First-principles data

hexagonal praseodymium(III) oxide; DFT-HSE06 (remark: 4f levels left out); theoretical band gap 5.2 eV; vs experimental value: band gap = 3.9 eV (single crystal, optical absorption edge)
ZrNbCu2Sn4 in P4mm; DFT-r2SCAN; absorption of a small sphere in water (400 to 700 nm) 11 μm²/μm³; absorption of a small sphere in water (700 to 1350 nm) 3.3 μm²/μm³